First-principles data

[r2SCAN] AuBa2Si2 in C2/m, monoclinic: elastic constant C11 = 68.1 GPa, elastic constant C12 = 29.9 GPa, elastic constant C13 = 24.2 GPa, elastic constant C22 = 79.5 GPa, elastic constant C23 = 26.1 GPa, elastic constant C33 = 76.8 GPa
[r2SCAN] YbCo4P12 in Im-3: elastic constant C11 = 318 GPa, elastic constant C12 = 65.0 GPa, elastic constant C44 = 105 GPa
[r2SCAN] a-Ga75Fe18.8Co6.2 (at.%) (remark: a learned potential made the glass): harmonic lattice specific heat C_V at 500 K = 0.367 kJ/(kg K), harmonic lattice specific heat C_V at 600 K = 0.370 kJ/(kg K)
[r2SCAN] Zn2OSe in I-42d, tetragonal: one-dimensional rms displacement of Zn atoms at 0 K = 0.046 Å, one-dimensional rms displacement of O atoms at 0 K = 0.055 Å, one-dimensional rms displacement of Se atoms at 0 K = 0.041 Å
[r2SCAN, against HSE06's band edges] gamma-Y2Si2O7 in P21/c, monoclinic, Ni interstitial: E_C − E_D = 2.71 eV, acceptor ionization energy = 5.67 eV, deepest defect energy level (above the VBM or below the CBM, whichever is closer) = 2.97 eV
[PBEsol] SrBaGeO4 in P212121, orthorhombic: E_form = -2.6 eV per atom
[r2SCAN] InCu2Ba in R-3m, rhombohedral: Ba 5d PDOS at E_F (states/eV/Ba atom) = 0.69, Cu 3d PDOS at E_F (states/eV/Cu atom) = 0.12, In 5s PDOS at E_F (states/eV/In atom) = 0.037, In 5p PDOS at E_F (states/eV/In atom) = 0.84
[r2SCAN+rVV10] C6H6 in Pbca: elastic constant C44 = 3.4 GPa, elastic constant C55 = 6.2 GPa, elastic constant C66 = 10.7 GPa
[r2SCAN+U] Li2NiSnO4 in I-4m2: E above hull = 12 meV/atom, D_calc = 5.56 g/cm³, heat of formation with spin-orbit effects included = -1.895 eV per atom
[r2SCAN] SnInAgSc in Pmmm, orthorhombic: interband ε_2 at 3 eV = 13, interband ε_2 at 5 eV = 7.1
[r2SCAN] CoY2Se in Cmcm, orthorhombic: principal EFG component V_zz at the Co site = 2.75 ×10²¹ V/m², Co-site field-gradient asymmetry parameter = 0.67, abs(C_Q) for Co = 28.0 MHz, position of the highest-frequency peak in the cobalt NQR spectrum = 5.70 MHz, principal EFG component V_zz at the Se site = 1.15 ×10²¹ V/m², Se-site field-gradient asymmetry parameter = 0.51
[r2SCAN] Nb5Zr in Cmmm, orthorhombic: ρλ along the worst axis = 6.54 ×10⁻¹⁶ Ω m²
[HSE06] GaB4P5 in Imm2, Ge substituting for B (site 1 of 2), 1 in 12: ΔE_sub = 2.3 eV
[r2SCAN] MoNiB in I4/mcm, tetragonal, random-alloy phase: E_form = -0.2 eV per atom
[r2SCAN + SOC] NbO5P in Pna21, orthorhombic, p-type carriers: thermopower at 600 K for a doping level of 1e+18 cm⁻³ = 762 μV/K, thermopower at 600 K for a doping level of 1e+19 cm⁻³ = 563 μV/K, thermopower at 600 K for a doping level of 1e+20 cm⁻³ = 365 μV/K, thermopower at 600 K for a doping level of 1e+21 cm⁻³ = 169 μV/K
[r2SCAN] Ni5BaSb2 in Immm, orthorhombic: free-carrier plasma frequency = 2.98 eV, rms electron group velocity at E_F = 2.64 ×10⁵ m/s, electrical resistivity times electron MFP = 15.9 ×10⁻¹⁶ Ω m², ħω_p,min = 2.30 eV, maximum plasma frequency = 3.79 eV, ρ × λ (best axis) = 9.66 ×10⁻¹⁶ Ω m²
[r2SCAN] (001)-oriented Pb2Ir3Fe3Mn2Ti8 surface in I4/mmm, tetragonal (remark: on (001), next to Mn): E_a(H2(g) dissociative adsorption, r2SCAN) = 0.91 eV, r2SCAN TS energy for H2 dissociation relative to the gas-phase molecule and clean surface = 0.91 eV
[r2SCAN+U] MoInMnF6 in P-31c, trigonal: opposite-spin valence band edge below the VBM = 0.59 eV, opposite-spin conduction band edge above the CBM = 0.32 eV
[r2SCAN] PtPd4La2Ge3 in P-4m2, tetragonal: electronic density of states at the Fermi level N(E_F) = 0.55 per eV per atom
[r2SCAN with HSE06 band edges] K3VO3S in P21/m, Si on V's site: unpaired-spin count for q = 0 = 1, unpaired-spin count for q = -1 = 0.00
[r2SCAN+rVV10] C23H22O5 in P1, triclinic: m_h* (6° from b) = 3.5 m₀, hole mass 4° off the bc-plane normal = 11 m₀, m_h at 8° to the (001) plane normal = 39 m₀
[r2SCAN] AgZr2N in Cmcm, orthorhombic: shear modulus = 68.8 GPa, Young's modulus = 178 GPa, negative ratio of transverse to axial strain = 0.30, D_calc = 7.78 g/cm³, bulk modulus (K) = 143 GPa, universal anisotropy index A^U = 1.0
[r2SCAN shifted to the HSE06 gap] Cu2MgSiTeSe3 in Cm: static index of refraction (electronic only) = 2.68, high-frequency dielectric constant = 7.17, n at 589 nm = 3.02, double refraction at long wavelengths = 0.123, Δn at 589 nm = 0.283, photon energy at which the direct absorption coefficient reaches 1 μm⁻¹ = 1.93 eV
[PBEsol] MnNaSi2O6 pyroxene, no spin: mean atomic volume = 10 Å^3/atom; vs experiment: MnNaSi2O6 (C2/c): volume = 10.60 Å³/atom (diffraction)
[r2SCAN+rVV10 with HSE06 band edges] P-3m1 ThCu2P2(0001) on I-42m Ag2BaGeS4(100): hole barrier from ThCu2P2 into Ag2BaGeS4 = 0.870 eV, electron barrier from Ag2BaGeS4 into ThCu2P2 = -0.407 eV
[r2SCAN+rVV10] NiO(100) [Fm-3m] with a PrOI(001) [P4/nmm] overlayer: work of separation W_sep = 0.42 J m⁻², d_min (film–substrate) = 3.17 Å, potential step due to the interface dipole = -0.52 eV
[r2SCAN+rVV10] Sn2ZrSe4 in Pbam, orthorhombic: mean net atomic charge of Zr from Bader analysis = 2.04 e, mean net atomic charge of Sn from Bader analysis = 0.92 e, mean net atomic charge of Se from Bader analysis = -0.97 e
[r2SCAN] PtPdHfSc in F-43m, cubic: lightness in the CIE L*a*b* color space = 76, CIELAB red-green coordinate a* = -1, colour coordinate b* = 41, CIELAB chroma = 41
[r2SCAN] Cu3Ni in Pmmm, orthorhombic: mean atomic volume = 11 Å^3/atom
[HSE06+D3] C28H26O2N8S16 in P-1: theoretical band gap E_g = 1.5 eV
[HSE06] (11-20)-oriented Fe3Ti2Sb2 surface in R3m, rhombohedral, 4.2 Å film: theoretical band gap E_g = 0.6 eV
[r2SCAN] CoMnAs in Pnma, orthorhombic: compression modulus = 90 GPa